Calculated properties

formula & space group & case & experimental value & functional & remark & result \\
\hline
IrMnS$_3$ & #148 & evaluated at temperature T = 600 K & - & r2SCAN & metallic, and in good metals electrons carry most of the heat; the lattice part leaves out scattering by electrons, so may be too high & lattice thermal conductivity (k$_L$) 3.3 W/mK; monoisotopic lattice thermal conductivity 3.3 W/mK; κ$_{lat}$ (grain size 100 nm) 2.2 W/mK; thermal diffusivity due to phonons 1.4 mm²/s; volumetric heat capacity at constant volume 2.31 MJ/(m³ K); heat-capacity-weighted anharmonic phonon linewidth as a percentage of frequency 2.6 \\
Br$_6$CuRb$_2$V & #164 & - & - & r2SCAN+U+rVV10 & - & volume 28.5 A^3/atom \\
BaMgZn$_2$ & #62 & - & - & r2SCAN & - & average Bader volume per Ba atom 30.9 Å^3; average Bader volume per Mg atom 12.3 Å^3; average Bader volume per Zn atom 32.1 Å^3 \\
F$\bar{4}$3m GaP(110)/Im$\bar{3}$ IrP$_3$(110) & - & - & - & r2SCAN+rVV10 & - & work of separation per unit area 1.91 J m⁻²; shortest film–substrate distance 2.18 angstrom; interfacial dipole energy 0.25 eV \\
F$_5$K$_2$NaNbO & #107 & - & - & r2SCAN & - & electron effective mass m$_n$* (density of states) 15 m₀; conduction-band effective DOS at 300 K 1.4e+21 cm⁻³; spacing of the two lowest conduction bands in the spin channel of the CBM 0.00 eV; m$_{dh}$* 30 m₀; N$_v$ at 300 K 4e+21 cm⁻³ \\
ThTe2I2 & C2/m & - & - & r2SCAN+rVV10 & - & energy above the ground-state hull 0.0 meV per atom; cohesive energy E$_c$ 4.02 eV atom⁻¹; volumetric mass density 6.14 g/cc; SOC-corrected formation energy -1.156 eV atom⁻¹ \\
α-alane (aluminum hydride) & - & pressure: 5 GPa & AlH3 (R-3c) at ambient pressure: optical gap 3.72 eV (powder, UV-vis diffuse reflectance absorption edge) & vdW-DF-C09 & - & computed band gap 2.57 eV \\
InPd$_3$Pt$_4$ & #139 & - & - & SevenNet-0 (machine-learned potential) & - & lowest zone-center optical phonon frequency (negative if imaginary) 57.74 cm^-1 \\
La$_3$MnPd$_{12}$ & #123 & - & - & r2SCAN & - & La 5d partial density of states at the Fermi level per eV per La atom 0.35; La 4f partial density of states at the Fermi level per eV per La atom 0.026; Mn 3d partial density of states at the Fermi level per eV per Mn atom 0.19; Pd 4d partial density of states at the Fermi level per eV per Pd atom 0.31 \\
PtSTe & #216 & - & - & LAK & doubtful: it includes the strain energy of another functional's geometry & formation energy -0.44 eV atom⁻¹ \\
murdochite-type MnNi$_6$O$_8$ & #225 & - & - & r2SCAN+U & - & maximum phonon wavenumber 641 cm^-1; frequency of the uppermost LO branch as q → 0 634 cm^-1; mean phonon frequency 353 cm^-1; Θ$_D$ from the first moment of the phonon DOS 677 K; largest phonon band gap 0 cm^-1; ZPE 65.6 meV per atom \\
Al$_{10}$Ge$_2$O$_{19}$ & #36 & - & - & r2SCAN & - & d$_{NN}$(Al–O) 1.69 angstrom; d$_{NN}$(Ge–O) 1.72 angstrom \\
F$_6$Sr$_2$Zn & #64 & - & - & r2SCAN & - & electron effective mass m$_n$* (density of states) 0.64 m₀; conduction-band effective DOS at 300 K 1.3e+19 cm⁻³; ΔE to next CB 2.98 eV; effective mass of a hole (m*$_h$) 6.2 m₀; m$_{dh}$* 11 m₀; N$_v$ at 300 K 9.7e+20 cm⁻³ \\
molybdenum pentafluoride (MoF$_5$) & #12 & - & - & r2SCAN+U+rVV10 & - & electron effective mass m$_n$* (density of states) 10 m₀; conduction-band effective DOS at 300 K 8.2e+20 cm⁻³; spacing of the two lowest conduction bands in the spin channel of the CBM 0.00 eV; ΔE from CBM to opposite-spin CBM 0.06 eV; effective mass of a hole (m*$_h$) 14 m₀; m$_{dh}$* 15 m₀ \\
Ba3Sn2N2 & P21/m & - & - & r2SCAN+rVV10 & - & mean Bader charge on barium atoms 1.30 e; mean Bader charge on tin atoms -0.27 e; mean Bader charge on nitrogen atoms -1.69 e \\
CdOSrTe & #186 & - & - & HSE06 & - & lowest zone-center optical phonon frequency (negative if imaginary) 36.73 cm^-1 \\
RbSc$_5$Te$_8$ & #12 & - & - & r2SCAN+rVV10 & - & electron effective mass m$_n$* (density of states) 1.9 m₀; conduction-band effective DOS at 300 K 6.3e+19 cm⁻³; ΔE to next CB 0.22 eV; effective mass of a hole (m*$_h$) 0.33 m₀; m$_{dh}$* 0.42 m₀; N$_v$ at 300 K 6.7e+18 cm⁻³ \\
tetragonal tungsten disilicide & - & - & plasma energy 1.8 eV (along c, optical) & r2SCAN & - & lowest principal value of ρ$_e$-ph at 300 K from the r2SCAN functional 8.56 uOhm cm; resistivity anisotropy ρ$_{max}$/ρ$_{min}$ (r2SCAN) 1.49; phonon-limited resistivity at 77 K from the Ziman formula (r2SCAN) 0.99 uOhm cm; r2SCAN phonon-limited TCR at 300 K 0.420 % per K; Drude momentum relaxation time at T = 300 K calculated with r²SCAN 60.2 fs; plasma energy ħω_p (r2SCAN) 2.72 eV \\
ordered PtGe$_{0.75}$Si$_{0.25}$ & #6 & - & - & r2SCAN & - & elastic constant C$_{46}$ -3.5 GPa \\
AgCu$_2$Pd$_5$ & #139 & - & - & r2SCAN & metallic, and in good metals electrons carry most of the heat & K/G 3.14; speed of longitudinal sound waves 4.65 km/s; sound velocity v$_T$ (shear mode) 2.20 km/s; Debye velocity 2.47 km/s; Θ$_D$ 303 K; minimum lattice thermal conductivity κ$_{min}$ 0.85 W/mK \\
silver phosphate (Ag$_3$PO$_4$) & #31 & - & - & r2SCAN & - & electron effective mass along the a axis 0.45 m₀; effective mass of electrons along the crystallographic b axis 0.48 m₀; electron effective mass along [001] 0.54 m₀ \\
AlCu$_4$La$_2$Zn$_3$ & #115 & - & - & r2SCAN & - & number of 5d electrons per lanthanum atom in filled states 2.6; occupied La 5d band center relative to the Fermi level -2.23 eV; number of 4f electrons per lanthanum atom in filled states 0.2; occupied La 4f band center relative to the Fermi level -1.71 eV; number of 3d electrons per copper atom in filled states 9.7; occupied Cu 3d band center relative to the Fermi level -3.23 eV \\
melilite-type Ba$_2$FeGe$_2$O$_7$ & - & - & - & r2SCAN & - & magnetization M 0.00 Bohr magnetons per atom \\
P21/c Co2Al9(001) on Pm-3m NdHg(100) & - & - & - & r2SCAN+rVV10 & - & work of separation per unit area 2.51 J m⁻²; shortest film–substrate distance 2.47 angstrom; contact potential difference Φ(Co$_2$Al$_9$) − Φ(NdHg) 1.14 eV \\
BrCs$_2$I$_3$Rb$_2$ & #8 & - & - & r2SCAN & doubtful & hole eff. mass (directional harmonic avg.) 1.362 m₀ \\
AgInSe$_4$Si & #82 & - & - & r2SCAN+rVV10 & - & electron effective mass m$_n$* (density of states) 0.20 m₀; conduction-band effective DOS at 300 K 2.2e+18 cm⁻³; ΔE to next CB 0.92 eV; effective mass of a hole (m*$_h$) 1.4 m₀; m$_{dh}$* 3.9 m₀; N$_v$ at 300 K 1.9e+20 cm⁻³ \\
cesium chromate (Cs$_2$CrO$_4$) & #62 & (1 0 1) face, terminated by 2 O, with Cs beneath & - & r2SCAN & - & surface energy per unit area 0.26 J m⁻² \\
ordered HgSe$_{0.25}$S$_{0.75}$ & #215 & (2 1 1) face & - & r2SCAN & - & surface energy per unit area 0.22 J m⁻² \\
Cl$_4$CsO$_2$Re & #14 & - & - & r2SCAN & - & band-gap shift per unit pressure -53.8 meV/GPa; computed volumetric deformation potential of the energy gap 0.46 eV; computed derivative of the smallest direct gap with respect to ln V 0.32 eV; bulk modulus 8.5 GPa \\
BiSbTe$_3$ & #11 & - & - & r2SCAN+rVV10 & - & energy above the ground-state hull 40 meV per atom; cohesive energy E$_c$ 2.73 eV atom⁻¹; volumetric mass density 6.68 g/cc; SOC-corrected formation energy -0.117 eV atom⁻¹ \\
LaYCu2Si2 & P-3m1 & - & - & r2SCAN & metallic, and in good metals electrons carry most of the heat & electronic contribution to the thermal conductivity (WF law, PBEsol, 300 K) 20 W/mK; K/G 1.66; speed of longitudinal sound waves 5.44 km/s; sound velocity v$_T$ (shear mode) 3.15 km/s; Debye velocity 3.49 km/s; Θ$_D$ 383 K; minimum lattice thermal conductivity κ$_{min}$ 0.89 W/mK \\
BaGdN$_7$Si$_4$ & #186 & - & - & r2SCAN shifted to the HSE06 gap & - & RI (long-wavelength limit) 2.17; clamped-ion dielectric permittivity ε(∞) 4.70; real refractive index (589 nm) 2.22; birefringence in the long-wavelength limit 0.007; 589 nm birefringence 0.009; Abbe number V$_d$ 33 \\